Calculated properties

## Mg4SiGe3N8 (P1)
SevenNet-l3i5+D3(BJ) (machine-learned potential) results
bulk modulus K: 159 GPa

## CuAu-ordered silver indium selenide
LDA results
bulk modulus K: 61 GPa
observed: AgInSe2 (chalcopyrite, I-42d): bulk modulus 42 GPa

## B2 IrAl (Pm-3m), at 5 GPa
PBE results
bulk modulus K: 252 GPa

## fcc rhenium
rev-vdW-DF2 results
bulk modulus K: 379 GPa
observed: Re (hcp, P63/mmc): bulk modulus 372 GPa

## antifluorite magnesium silicide
PBEsol results
bulk modulus K: 56 GPa
observed: bulk modulus 55 GPa (Voigt average from measured stiffnesses)

## CaCu<sub>2</sub>S<sub>2</sub> (P-3m1, No. 164)
r²SCAN results
bulk modulus K: 83 GPa

## TaCoOsGe (F-43m, No. 216)
r²SCAN results
bulk modulus K: 246 GPa

## CaWO<sub>4</sub> (calcium tungstate) (I4<sub>1</sub>/a, No. 88)
PET-OMAD-S (machine-learned potential) results
bulk modulus K: 82 GPa
observed: bulk modulus 78 GPa

## B2 YAu (Pm-3m)
PBEsol results
bulk modulus K: 96 GPa

## AgAl (P63/mmc)
PET-OMat-S (machine-learned potential) results
bulk modulus K: 86 GPa

## hexagonal delafossite copper scandium oxide
r²SCAN results
bulk modulus K: 150 GPa

## L12 AuCu3 (Pm-3m)
PET-OMAD-S (machine-learned potential) results
bulk modulus K: 151 GPa
observed: bulk modulus 152 GPa